Q: What does r2SCAN+rVV10 give for Bi$_2$O$_2$Se (103) (I4/mmm) on top of Sb$_2$Te$_3$ (0001) (R$\bar{3}$m)?
A: The work of separation is 0.377 J/m², the shortest distance across is 3.20 Å and the interface dipole is 0.158 eV.

Q: What does r²SCAN give for rhombohedral HgGeSb$_2$ in R$\bar{3}$m?
A: The density of states within about 0.2 eV of the Fermi level is 0.501 states/eV per atom and the mean Fermi velocity is 9.904 10⁵ m/s.

Q: What does r²SCAN give for the (111) surface of SrW2O6 in C2/m?
A: The surface energy is 0.75 J/m².

Task: estimate the r²SCAN result for orthorhombic intermetallic La$_3$NiGa$_{10}$ in Pmmm.
Answer: mean Bader charge (La) 1.44 e, mean Bader charge (Ni) -0.56 e and mean Bader charge (Ga) -0.38 e

In experiments on Si (Fd-3m), the volume is 20.02 Å³/atom (diffraction).
Task: estimate the LDA result for diamond cubic Si in Fd-3m.
Answer: volume 19.7 Å³ per atom

Q: What does optB86b-vdW give for Ce3Pd3Bi4 in I-43d?
A: The energy of formation is -0.79 eV per atom.

Q: What does r²SCAN give for tetragonal intermetallic MgVPt$_6$ in P4/mmm?
A: The net moment is 0.00 μB per atom.

Task: estimate the r2SCAN+U and HSE06 result for rhombohedral NiSc$_2$SnO$_6$ (nickel scandium tin oxide) in R3.
Answer: highest polar longitudinal frequency 713 cm-1

When Zn3In2S6 (phase not stated) is measured, the optical gap is 2.8 eV (300 K, E perpendicular to c, absorption).
Task: estimate the HSE06 result for rhombohedral Zn$_3$In$_2$S$_6$ (zinc indium sulfide) in R3.
Answer: computed band gap 2.60 eV

Q: What does r²SCAN give for the (001) surface of BaSb2B4O12 in C2/c (ending in half a plane of Sb over O)?
A: The outer atoms move out from slab middle (Sb) is 0.01 Å.

Experiment gives CaCuO2 (P4/mmm) a band gap of 1.5 eV.
Task: estimate the HSE06 result for orthorhombic CaCuO$_2$ (calcium copper oxide) in Cmcm.
Answer: computed band gap 3.52 eV

Q: What does HSE06 give for monoclinic Zn$_2$HfF$_8$ (zinc hafnium fluoride) in C2/m?
A: The computed band gap is 7.20 eV.

Task: estimate the r2SCAN shifted to the HSE06 gap result for triclinic K$_3$RhO$_3$ (potassium rhodium oxide) in P$\bar{1}$.
Answer: computed onset above band gap 0.08 eV, onset of direct absorption at 10 per μm 4.16 eV, direct absorption at 589 nm 0.00 per μm and efficiency of an ideal solar cell 0.5 μm thick by direct absorption 7.9 %

Task: estimate the HSE06 result for trigonal GeSn$_2$S$_2$Se$_4$ in P3m1 (lattice parameters set to NbSn$_2$S$_2$Se$_4$ values).
Answer: computed band gap 0.62 eV

Q: What does HSE06 give for Li2HgTe2 in I4/mmm?
A: The computed band gap is 0.92 eV.

Task: estimate the r²SCAN result for orthorhombic intermetallic Ir$_2$PdZn$_8$ in Immm.
Answer: bulk modulus 139 GPa

Task: estimate the HSE06 + spin-orbit coupling result for positive charge carriers (holes) in triclinic HgC$_{12}$N$_6$H$_8$Br$_2$ in P$\bar{1}$.
Answer: Seebeck coefficient at 300 K (doping 1e+18 per cm³) 629 μV/K, Seebeck coefficient at 300 K (doping 1e+19 per cm³) 431 μV/K, Seebeck coefficient at 300 K (doping 1e+20 per cm³) 238 μV/K and Seebeck coefficient at 300 K (doping 1e+21 per cm³) 71 μV/K

Q: What does r²SCAN give for tetragonal intermetallic Ca$_5$Ag$_4$Sn in P4/mmm?
A: The absorption of a small sphere in water (400 to 700 nm) is 39 μm²/μm³ and the absorption of a small sphere in water (700 to 1350 nm) is 5.4 μm²/μm³.

Q: What does r²SCAN give for tetragonal BeZnSn$_2$As$_4$ (beryllium zinc tin arsenide) in I$\bar{4}$2m (for T = 300 K)?
A: The lattice thermal conductivity is 20 W/(m K), the isotopically pure lattice thermal conductivity is 21 W/(m K), the lattice thermal conductivity in 100 nm grains is 7.6 W/(m K), the lattice thermal diffusivity is 13 mm²/s, the isochoric heat capacity is 1.59 MJ/(m³ K) and the heat capacity weighted anharmonic linewidth percent of frequency is 0.51.

Q: What does r²SCAN give for Sc6Rh2Ga in Immm?
A: The permittivity at 633 nm (ε1) is -2.3 and the permittivity at 633 nm (ε2) is 19.

Q: What does r²SCAN give for a neutral Mn vacancy in hexagonal Mn3Sn in P63/mmc (Mn-rich)?
A: The defect formation energy is 0.64 eV.

Task: estimate the r2SCAN+rVV10 result for orthorhombic C$_8$H$_8$Cl$_2$N$_4$Zn in Ccce.
Answer: rms displacement along one axis at 298 K (Zn) 0.125 Å, rms displacement along one axis at 298 K (C) 0.149 Å, rms displacement along one axis at 298 K (N) 0.141 Å, rms displacement along one axis at 298 K (H) 0.215 Å and rms displacement along one axis at 298 K (Cl) 0.156 Å

Task: estimate the r²SCAN result for tetragonal intermetallic LuY$_2$Au$_6$ in I4/mmm.
Answer: density 13.81 g/cm³, energy above competing phases 2 meV/atom, cohesive energy 4.57 eV/atom and states at Fermi level 0.34 per eV per atom

Q: What does r²SCAN give for tetragonal intermetallic Y$_3$NbPt$_{12}$ in P4/mmm?
A: The computed band gap with spin-orbit coupling is 0.00 eV.

Q: What does r2SCAN+U give for triclinic Ba$_2$Cu$_2$NiF$_{12}$ (barium copper nickel fluoride) in P$\bar{1}$?
A: The nearest neighbours (Cu–F) is 1.86 Å, the nearest neighbours (Ni–F) is 1.92 Å and the nearest neighbours (Ba–F) is 2.67 Å.

Q: What does r²SCAN give for rhombohedral Mg$_2$LaTaO$_6$ (magnesium lanthanum tantalum oxide) in R$\bar{3}$ (+3% [11$\bar{2}$0] uniaxial strain, lateral dimensions fixed)?
A: The mean electron mass is 1.06 electron masses.

Q: What does r²SCAN give for CaPt3P in I4mm?
A: The unscreened plasma energy of free electrons is 3.88 eV, the least unscreened plasma energy over polarisations is 3.44 eV, the lowest plasmon is 15.08 eV, the plasmonic quality −ε1/ε2 at 633 nm is 0.14, the sunlight absorbed by an opaque piece is 44 % and the daylight through a 10 nm film is 28 %.

Q: What does r²SCAN give for orthorhombic Ca$_2$GaSi$_3$ (calcium gallium silicide) in Imm2?
A: The wavelength (dip in reflectance) is 530 nm and the reflectance (dip in reflectance) is 39 %.

Q: What does r2SCAN+rVV10 give for RbCaZnBr5 in C2/c?
A: The volume is 33.9 Å³ per atom.

Q: What does HSE06 give for triclinic C$_{13}$H$_{20}$Br$_2$N$_4$Ni in P$\bar{1}$?
A: The computed least direct gap is 3.56 eV.

Q: What does r2SCAN shifted to the HSE06 gap give for monoclinic BaGdF$_5$ (barium gadolinium fluoride) in C2/c?
A: The refractive index at long wavelengths is 1.53, the electronic permittivity is 2.35, the refractive index at 589 nm is 1.54, the birefringence at long wavelengths is 0.016, the birefringence at 589 nm is 0.016 and the Abbe number is 110.

Task: estimate the r2SCAN+rVV10 with HSE06 band edges result for a substitutional Cl impurity at the O site (Cl$_{O}$) in monoclinic C$_{10}$H$_8$Dy$_2$N$_4$O$_{14}$S in C2/c (8f position, fractional coordinates 0.24, 0.4, 0.68, with the compound's decomposition products as reservoirs) (remark: further charges may be stable).
Answer: formation energy with Fermi level at valence band top (charge +1) -0.70 eV